With r2SCAN+rVV10, we obtain for C$_4$H$_{20}$MnN$_4$Te$_2$ (C2/c) an electron effective mass m* of 6.70 m0.
Calculations on PbBrI (P2$_1$/m) (-2% (100) biaxial strain) with TASK yield a calculated minimum direct energy gap of 3.998 eV.
With r2SCAN, we obtain for Ge$_7$Si$_9$ (P1) a hole mass 25° off the a-axis of 0.27 m0, a hole eff. mass (11° from [101]) of 0.31 m0 and a hole mass 3° off the (010) normal of 0.32 m0.
Calculations on Hf6AlN (R-3) with r2SCAN yield a free-carrier plasma frequency of 2.77 eV, an rms band velocity at the Fermi level of 2.69 ×10⁵ m/s, a ρ$_{0λ}$ product of 18.2 ×10⁻¹⁶ Ω m², a ħω_p,min of 2.52 eV, an ω$_p$,max of 3.21 eV and a resistivity scaling figure of merit ρλ for the best axis of 12.8 ×10⁻¹⁶ Ω m².
As measured, SnSe2 (P-3m1) has a volume of 25.64 Å³/atom (diffraction). With LDA, we obtain for tin diselenide (SnSe$_2$) (R$\bar{3}$m) (remark: doubtful: it relaxed to a cell whose proportions differ from the given one's by over 8%) a V/N of 25.3 Å^3/atom.
With r2SCAN with spin–orbit coupling, we obtain for MoO$_5$Te (Cc) a valence-band spin-splitting energy of 2 meV, a valence-band linear Rashba/Dresselhaus spin-splitting coefficient of 0.06 eV Å and a spin-splitting energy ΔE (CB) of 21 meV.
Calculations on ZnCd$_4$S$_5$ (I$\bar{4}$m2) with PET-OMAD-S (machine-learned potential) yield a min. optical phonon freq. at Γ (imag. as negative) of 41.53 cm⁻¹, a Tr(κ$_L$)/3 at 300 K of 9.756 W/m·K, a lattice thermal conductivity perpendicular to the c axis at 300 K of 10.63 W/m·K and a direction-averaged lattice contribution to the thermal conductivity at 300 K with every element isotopically pure of 10.12 W/m·K.
Calculations on vanadium diselenide (VSe$_2$) (P2$_1$/m) with r2SCAN+rVV10 yield a saturation magnetisation μ_0M_s of 0.20 T and a spin polarisation at the Fermi level of 70 %.
With r2SCAN+rVV10, we obtain for Ag$_8$Hg$_4$Ge$_3$NbTe$_8$S$_8$ (C2) a rigidity modulus of 12 GPa and a Young's modulus (Y) of 33 GPa.
With r2SCAN+U, we obtain for Fe$_3$SbP$_6$O$_{24}$ (R3) a mean Bader effective charge Q$_B$ of Fe of 2.10 e, a mean Bader effective charge Q$_B$ of Sb of 3.32 e, a mean Bader effective charge Q$_B$ of P of 3.91 e and a mean Bader effective charge Q$_B$ of O of -1.38 e.
With r2SCAN, we obtain for Ti$_2$Zr$_3$N$_5$(010) surface (Immm) (8.9 Å thin film) a calculated bandgap energy of 0.00 eV.
Calculations on Rb3KCe2Se6 (C2/m) with r2SCAN+rVV10 yield an electron effective mass m* of 46.00 m0.
Calculations on Hg2SiSe4 (I-42m) with r2SCAN yield a bulk modulus B$_0$ of 31 GPa.
With r2SCAN+rVV10 with HSE06 band edges, we obtain for a missing S atom in AlCdSbS (R3m) (at the defect's most favorable μ limit) a formation energy E$_f$ of the defect with charge +2 for a Fermi level at the top of the valence band of 1.49 eV, a formation energy E$_f$ of the defect with charge +1 for a Fermi level at the top of the valence band of 1.78 eV, a formation energy E$_f$ of the defect with charge 0 for a Fermi level at the top of the valence band of 1.48 eV, a formation energy E$_f$ of the defect with charge -1 for a Fermi level at the top of the valence band of 2.50 eV and a formation energy E$_f$ of the defect with charge -2 for a Fermi level at the top of the valence band of 3.63 eV.
With r2SCAN+rVV10, we obtain for WIr$_2$Te$_6$ (P$\bar{1}$) a V/N of 25.7 Å^3/atom.
Calculations on InAu$_8$Pd$_2$ (C2/m) with r2SCAN yield an electric field gradient (EFG) V$_{zz}$ at palladium nuclei of -0.67 ×10²¹ V/m², a palladium electric field gradient (EFG) asymmetry parameter of 0.33, a size of the Pd NMR quadrupolar coupling C$_Q$ of 10.6 MHz, a highest zero-field quadrupole resonance frequency of the Pd nuclei of 3.13 MHz, an electric field gradient (EFG) V$_{zz}$ at indium nuclei of 1.01 ×10²¹ V/m² and an indium electric field gradient (EFG) asymmetry parameter of 0.84.
Calculations on Ni-site Pd in D011 nickel trialuminide (on 1 of 8 sublattice sites) with LDA (remark: doubtful: it includes the strain energy of another functional's geometry) yield a substitution energy E$_{sub}$ of -0.20 eV.
With PET-OMat-S (machine-learned potential), we obtain for Pd$_2$ZrP$_2$ (P$\bar{3}$m1) a V/N of 16.8 Å^3/atom.
With B1WC, we obtain for NaPS$_2$ (Cc) a calculated bandgap energy of 2.67 eV.
With r2SCAN+rVV10, we obtain for MgTeBr (P2/m) a bulk modulus B$_0$ of 41 GPa.
Calculations on the In (101)/β-gallia-structured Ga$_2$O$_3$ (010) interface with r2SCAN+rVV10 (remark: this method failed a lab check: a work of adhesion's change between two substrates) yield a work of separation (WoS) of 1.28 J/m2, a work of adhesion (capped at twice the metal surface energy) of 1.03 J/m2 and a wetting angle of 0 °.
Calculations on In$_5$RuLa (P4/mmm) with MS1 yield a N(E) within ~0.2 eV of E$_F$ of 0.403 states/eV per atom.
Calculations on a missing Mg atom in MgCu$_2$SiTeSe$_3$ (Cm) with r2SCAN with HSE06 band edges (remark: further charges may be stable) yield a (-/2-) charge transition level above the VBM of 0.35 eV and a (-/2-) charge transition level below the CBM of 1.43 eV.
With vdW-DF, we obtain for ScRbSe$_2$ (R$\bar{3}$m) a min. optical phonon freq. at Γ (imag. as negative) of 74.26 cm⁻¹.